{"formula": "ordered Ga0.5Al0.5Sb", "sg": "#115", "case": "+2.4% equibiaxial strain in (001), other strain components zero", "xc": "rSCAN", "calculated band gap [eV]": 0.5}
{"formula": "rutile TiO2", "sg": "#136", "xc": "HSEsol", "calculated widest gap near the Fermi level [eV]": 3.327, "calculated gap between filled and empty levels [eV]": 3.327, "experimental value": "band gap = 3.0 eV (rutile, direct)"}
{"formula": "tetragonal Pt2Si", "case": "[100]–[001] shear strain: +1.12%", "xc": "DFT (PBEsol)", "lowest optical phonon at the zone centre (negative if imaginary) [cm⁻¹]": 137.4, "electron-phonon coupling constant λ": 0.264, "electrons' mean free path at 300 K [nm]": 36.10}
{"formula": "RbCuCoF7 (rubidium copper cobalt fluoride)", "sg": "#6", "xc": "r²SCAN+U", "density [g/cm³]": 4.18, "energy above competing phases [meV/atom]": 11}
{"formula": "intermetallic RhAuSnBi3", "sg": "#8", "xc": "r2SCAN meta-GGA", "density [g/cm³]": 11.36, "cohesive energy [eV/atom]": 3.22, "states at Fermi level [per eV per atom]": 0.49}
{"formula": "PbNi2F6", "sg": "P-31m", "xc": "r²SCAN+U", "formation energy [eV per atom]": -2.4}
{"formula": "LuOCl", "sg": "R-3m", "xc": "the Bethe-Salpeter equation (on r²SCAN's bands)", "binding energy of the lowest singlet exciton by the Bethe-Salpeter equation [eV]": 1.194}
{"formula": "B1 ZnO", "xc": "DFT (PBE)", "bulk modulus [GPa]": 168, "experimental value": "bulk modulus = 194 GPa (powder, 300 K, high-pressure X-ray diffraction)"}
{"formula": "Cs3Fe4O8 (cesium iron oxide)", "sg": "#81", "xc": "r²SCAN+U", "density [g/cm³]": 4.34, "energy above competing phases [meV/atom]": 49}
{"formula": "Cd2ZnGe (cadmium zinc germanide)", "sg": "#216", "xc": "PET-OMat-S (machine-learned potential)", "remark": "without LO-TO splitting", "highest zone-center phonon frequency [cm⁻¹]": 99}
{"formula": "SiC", "sg": "#156", "xc": "DFT (PBEsol)", "lowest optical phonon at the zone centre (negative if imaginary) [cm⁻¹]": 174.5, "mean lattice thermal conductivity at 300 K [W/(m K)]": 296.8, "lattice thermal conductivity across the c axis at 300 K [W/(m K)]": 343.1, "lattice thermal conductivity along the c axis at 300 K [W/(m K)]": 204.4, "mean lattice thermal conductivity at 300 K with a single isotope of each element [W/(m K)]": 333.5, "experimental value": "SiC (4H, P63mc): thermal conductivity = 4.9 W/(cm K) (very high purity, lightly n-type), thermal conductivity = 345 W/(m K) (single crystal, along c, 300 K, semi-insulating); SiC (hexagonal α, P63mc): thermal conductivity = 490 W/(m K) (single crystal, in the basal plane, 298 K)"}
{"formula": "Mo2Tc3N3 (molybdenum technetium nitride)", "sg": "#187", "xc": "r2SCAN meta-GGA", "shear modulus [GPa]": 176, "Young's modulus [GPa]": 455}
{"formula": "beta-Pb3(PO4)2", "sg": "R-3m", "xc": "r²SCAN+rVV10", "density [g/cm³]": 7.78, "energy above competing phases [meV/atom]": 5, "cohesive energy [eV/atom]": 5.12, "experimental value": "Pb3(PO4)2 (C2/c): density = 7.45 g/cm³"}
{"formula": "HgZnS2", "sg": "I-42d", "xc": "r²SCAN+rVV10", "net magnetic moment [μB per atom]": 0.0}
{"formula": "ordered In0.75Ga0.25P", "sg": "#215", "xc": "PET-OMAD-S (machine-learned potential)", "shear modulus (Hill average) [GPa]": 32.28, "Young's modulus (Hill average) [GPa]": 83.46, "highest zone-centre vibration of the computed cell [cm⁻¹]": 326.2, "energy of mixing from InP and GaP in the F-43m structure [meV/atom]": 14.42, "Poisson's ratio (Hill average)": 0.293, "Vickers hardness (empirical estimate) [GPa]": 4.874}
{"formula": "ordered Cs0.75Na0.25I", "sg": "#221", "xc": "DFT (PBEsol)", "hole mass (harmonic mean over directions) [m_e]": 1.020, "shear modulus (Hill average) [GPa]": 4.74, "Young's modulus (Hill average) [GPa]": 12.42, "highest zone-centre vibration of the computed cell [cm⁻¹]": 78.98, "Poisson's ratio (Hill average)": 0.309, "longitudinal speed of sound in a polycrystal [km/s]": 2.147}
{"formula": "BiScBr6", "sg": "R3", "case": "temperature: 300, bands: hse06, carriers: holes, doping: 19", "xc": "phonons at Γ and the response to a field (r²SCAN+rVV10)", "static permittivity, as AMSET was given it": 9.5, "polar phonon's effective energy [meV]": 24}
{"formula": "2H-Ag", "case": "external pressure of 3 GPa", "xc": "PET-OMat-S (machine-learned potential)", "volume [Å³ per atom]": 17, "experimental value": "Ag (P63/mmc) at ambient pressure: volume = 17.81 Å³/atom (diffraction)"}
{"formula": "intermetallic Hf5Ga4Pb", "sg": "#83", "xc": "r2SCAN meta-GGA", "density [g/cm³]": 11.88, "energy above competing phases [meV/atom]": 85, "cohesive energy [eV/atom]": 5.03, "states at Fermi level [per eV per atom]": 0.50}
{"formula": "rutile SnO2", "case": "(001) biaxial strain, ε = -1%", "xc": "DFT (PBEsol)", "lowest optical phonon at the zone centre (negative if imaginary) [cm⁻¹]": 91.27}
{"formula": "MgZnSe2", "sg": "R-3m", "xc": "DFT (PBEsol)", "lowest optical phonon at the zone centre (negative if imaginary) [cm⁻¹]": 54.93}
{"formula": "Ba3SbI3", "sg": "#221", "xc": "G0W0 with the Wannier-Mott model (from r²SCAN)", "remark": "with the binding by the Wannier-Mott model", "calculated optical gap by G0W0 and the Bethe-Salpeter equation [eV]": 1.88}
{"formula": "Ca3Cu8", "sg": "Im-3m", "xc": "LDA (VWN)", "calculated gap between filled and empty levels [eV]": 0.000}
{"formula": "MgGaBiTe (magnesium gallium bismuth telluride)", "sg": "#25", "xc": "r²SCAN+rVV10", "density [g/cm³]": 5.51, "cohesive energy [eV/atom]": 2.93}
{"formula": "Ti4VSi2B", "sg": "#140", "xc": "r2SCAN meta-GGA", "density [g/cm³]": 4.69, "energy above competing phases [meV/atom]": 87, "cohesive energy [eV/atom]": 5.56, "states at Fermi level [per eV per atom]": 0.84}
{"formula": "Nb2CS2", "sg": "P-3m1", "xc": "DFT (PBE)", "volume [Å³ per atom]": 18, "experimental value": "volume = 15.82 Å³/atom (diffraction)"}
{"formula": "Sr2H2ICl", "sg": "#99", "case": "gap: HSE06, wavelength: 1064, thickness: 500", "xc": "an independent-particle absorption spectrum (r²SCAN, shifted to HSE06's gap)", "Abbe number": 28.1}
{"formula": "Ga3PAs2", "sg": "#8", "xc": "PET-OMat-S (machine-learned potential)", "energy relative to the Cm order with 44% unlike pairs [meV/atom]": 1.057}
{"formula": "B2 RhAl", "sg": "Pm-3m", "case": "-1% uniaxial strain along [111]", "xc": "WC", "volume [Å³ per atom]": 13}
{"formula": "Na2W4O13 (sodium tungsten oxide)", "sg": "#5", "xc": "r2SCAN meta-GGA", "remark": "without LO-TO splitting", "highest zone-center phonon frequency [cm⁻¹]": 969}
{"formula": "Lu2PtGe6", "sg": "C2/m", "case": "no spin", "xc": "r2SCAN meta-GGA", "density [g/cm³]": 9.44, "cohesive energy [eV/atom]": 4.75, "states at Fermi level [per eV per atom]": 0.18}
{"formula": "WMoBC", "sg": "#63", "xc": "r2SCAN meta-GGA", "reflectance at 58.4 nm by TDDFT [%]": 36.9, "reflectance at 30.4 nm by TDDFT [%]": 1.15, "depth of absorption at 58.4 nm by TDDFT [nm]": 5.3, "depth of absorption at 30.4 nm by TDDFT [nm]": 11.4}